First-principles data

When orthorhombic AgAl₃ [No. 63] is calculated with PET-OMAD-S (machine-learned potential), the wavenumber of the lowest-lying optical phonon at the Brillouin zone centre (negative if imaginary) is 69.66 cm⁻¹, the mean coefficient of linear thermal expansion at room temperature is 19.42 10⁻⁶/K, the overall Grueneisen parameter (T = 300 K) is 2.182, the heat capacity at room temperature under constant pressure is 96.52 J/(mol K) and the entropy at 298.15 K is 128.20 J/(mol K).
Experimentally, NbCr2 (Fd-3m) has a heat capacity of 17.45 cal/(mol K) (298 K) and a standard entropy of 83.7 J/(mol K) (cubic, 298 K). We ran PBEsol on cubic Laves phase NbCr₂ and found that its wavenumber of the lowest-lying optical phonon at the Brillouin zone centre (negative if imaginary) is 195.5 cm⁻¹, its mean coefficient of linear thermal expansion at room temperature is 5.537 10⁻⁶/K, its overall Grueneisen parameter (T = 300 K) is 1.423, its heat capacity at room temperature under constant pressure is 70.92 J/(mol K) and its entropy at 298.15 K is 82.44 J/(mol K).
When tetragonal Cu₂CdGeTe₄ [No. 121] is calculated with r2SCAN, the wavenumber of the lowest-lying optical phonon at the Brillouin zone centre (negative if imaginary) is 43.61 cm⁻¹, the mean coefficient of linear thermal expansion at room temperature is 9.447 10⁻⁶/K, the overall Grueneisen parameter (T = 300 K) is 1.036, the heat capacity at room temperature under constant pressure is 194.64 J/(mol K) and the entropy at 298.15 K is 339.76 J/(mol K).
We ran r2SCAN on tetragonal BaN₂ [No. 139] and found that its wavenumber of the lowest-lying optical phonon at the Brillouin zone centre (negative if imaginary) is 221.2 cm⁻¹, its mean coefficient of linear thermal expansion at room temperature is 15.98 10⁻⁶/K, its basal-plane linear expansion coefficient α⊥ at room temperature is 18.87 10⁻⁶/K, its c-axis coefficient of thermal expansion (CTE) at room temperature is 10.20 10⁻⁶/K, its overall Grueneisen parameter (T = 300 K) is 1.584 and its heat capacity at room temperature under constant pressure is 63.39 J/(mol K).
When ullmannite-type IrBiTe is calculated with r2SCAN, the wavenumber of the lowest-lying optical phonon at the Brillouin zone centre (negative if imaginary) is 78.12 cm⁻¹, the mean coefficient of linear thermal expansion at room temperature is 7.400 10⁻⁶/K, the overall Grueneisen parameter (T = 300 K) is 1.583, the heat capacity at room temperature under constant pressure is 72.90 J/(mol K) and the entropy at 298.15 K is 113.82 J/(mol K).
In the lab, MgSO4 (Cmcm) shows a linear thermal expansion coefficient of 12.5 10⁻⁶/K (300 K, neutron powder diffraction). In the lab, MgSO4 (orthorhombic) shows a standard entropy of 91.6 J/(mol K) (298 K). In the lab, MgSO4 (phase not stated) shows a heat capacity of 23.06 cal/(mol K) (298 K). We ran PBEsol on orthorhombic MgSO₄ [No. 63] and found that its wavenumber of the lowest-lying optical phonon at the Brillouin zone centre (negative if imaginary) is 147.9 cm⁻¹, its mean coefficient of linear thermal expansion at room temperature is 12.87 10⁻⁶/K, its overall Grueneisen parameter (T = 300 K) is 1.087, its heat capacity at room temperature under constant pressure is 97.56 J/(mol K) and its entropy at 298.15 K is 90.06 J/(mol K).
Experimentally, CaSn (Cmcm) has a standard entropy of 70.7 J/(mol K) (298 K). We ran PBEsol on orthorhombic CaSn [No. 63] and found that its wavenumber of the lowest-lying optical phonon at the Brillouin zone centre (negative if imaginary) is 53.12 cm⁻¹, its mean coefficient of linear thermal expansion at room temperature is 15.73 10⁻⁶/K, its overall Grueneisen parameter (T = 300 K) is 1.422, its heat capacity at room temperature under constant pressure is 49.92 J/(mol K) and its entropy at 298.15 K is 81.58 J/(mol K).
When Zr2N [P42/mnm] is calculated with r2SCAN, the wavenumber of the lowest-lying optical phonon at the Brillouin zone centre (negative if imaginary) is 54.34 cm⁻¹, the mean coefficient of linear thermal expansion at room temperature is 5.682 10⁻⁶/K, the overall Grueneisen parameter (T = 300 K) is 1.432, the heat capacity at room temperature under constant pressure is 64.38 J/(mol K) and the entropy at 298.15 K is 69.81 J/(mol K).
When rhombohedral ordered Ge₀.₇₅Si₀.₂₅ [No. 160] is calculated with PET-OMAD-S (machine-learned potential), the wavenumber of the lowest-lying optical phonon at the Brillouin zone centre (negative if imaginary) is 63.37 cm⁻¹, the mean coefficient of linear thermal expansion at room temperature is 5.127 10⁻⁶/K, the basal-plane linear expansion coefficient α⊥ at room temperature is 2.536 10⁻⁶/K, the c-axis coefficient of thermal expansion (CTE) at room temperature is 10.31 10⁻⁶/K, the overall Grueneisen parameter (T = 300 K) is 0.634 and the heat capacity at room temperature under constant pressure is 22.51 J/(mol K).
We ran PBEsol on tetragonal MoNi₂Al [No. 123] and found that its wavenumber of the lowest-lying optical phonon at the Brillouin zone centre (negative if imaginary) is 165.6 cm⁻¹, its mean coefficient of linear thermal expansion at room temperature is 9.765 10⁻⁶/K, its overall Grueneisen parameter (T = 300 K) is 1.975, its heat capacity at room temperature under constant pressure is 94.40 J/(mol K) and its entropy at 298.15 K is 111.88 J/(mol K).
When orthorhombic LuSbO₄ [No. 65] is calculated with r2SCAN, the wavenumber of the lowest-lying optical phonon at the Brillouin zone centre (negative if imaginary) is 108.4 cm⁻¹, the mean coefficient of linear thermal expansion at room temperature is 3.051 10⁻⁶/K, the overall Grueneisen parameter (T = 300 K) is 0.686, the heat capacity at room temperature under constant pressure is 113.52 J/(mol K) and the entropy at 298.15 K is 117.18 J/(mol K).
Experimentally, W (Im-3m) has a linear thermal expansion coefficient of 4.5 10⁻⁶/K (fiber) and a standard entropy of 32.6 J/(mol K) (298.15 K, evaluated compilation). Experimentally, W (bcc, Im-3m) has a Grüneisen parameter of 1.62 (298 K, from expansion, compressibility and heat capacity) and a heat capacity of 24.27 J/(mol K) (293 K). We ran PBEsol on cubic W [No. 223] and found that its wavenumber of the lowest-lying optical phonon at the Brillouin zone centre (negative if imaginary) is 99.89 cm⁻¹, its mean coefficient of linear thermal expansion at room temperature is 4.311 10⁻⁶/K, its overall Grueneisen parameter (T = 300 K) is 1.661, its heat capacity at room temperature under constant pressure is 24.19 J/(mol K) and its entropy at 298.15 K is 34.04 J/(mol K).
We ran r2SCAN on CuAl2-type Ta₂Ni and found that its wavenumber of the lowest-lying optical phonon at the Brillouin zone centre (negative if imaginary) is 77.20 cm⁻¹, its mean coefficient of linear thermal expansion at room temperature is 6.250 10⁻⁶/K, its basal-plane linear expansion coefficient α⊥ at room temperature is 5.767 10⁻⁶/K, its c-axis coefficient of thermal expansion (CTE) at room temperature is 7.217 10⁻⁶/K, its overall Grueneisen parameter (T = 300 K) is 1.663 and its heat capacity at room temperature under constant pressure is 73.26 J/(mol K).
When tetragonal BeGeSb₂ [No. 122] is calculated with PBEsol, the wavenumber of the lowest-lying optical phonon at the Brillouin zone centre (negative if imaginary) is 65.41 cm⁻¹, the mean coefficient of linear thermal expansion at room temperature is 5.734 10⁻⁶/K, the overall Grueneisen parameter (T = 300 K) is 0.681, the heat capacity at room temperature under constant pressure is 88.28 J/(mol K) and the entropy at 298.15 K is 128.20 J/(mol K).
Experiment gives RuAl2 (orthorhombic TiSi2 type, Fddd) at ambient pressure a heat capacity of 62.01 J/(mol K) (ceramic, 300 K, laser flash). We ran PET-OMAD-S (machine-learned potential) on orthorhombic RuAl₂ [No. 70] (under 8 GPa pressure) and found that its wavenumber of the lowest-lying optical phonon at the Brillouin zone centre (negative if imaginary) is 135.4 cm⁻¹, its mean coefficient of linear thermal expansion at room temperature is 7.201 10⁻⁶/K, its overall Grueneisen parameter (T = 300 K) is 1.600, its heat capacity at room temperature under constant pressure is 64.02 J/(mol K) and its entropy at 298.15 K is 62.43 J/(mol K).
When HgCd2S2Se [I-4m2] is calculated with r2SCAN, the wavenumber of the lowest-lying optical phonon at the Brillouin zone centre (negative if imaginary) is 30.42 cm⁻¹, the mean coefficient of linear thermal expansion at room temperature is 3.990 10⁻⁶/K, the overall Grueneisen parameter (T = 300 K) is 0.467, the heat capacity at room temperature under constant pressure is 141.84 J/(mol K) and the entropy at 298.15 K is 248.28 J/(mol K).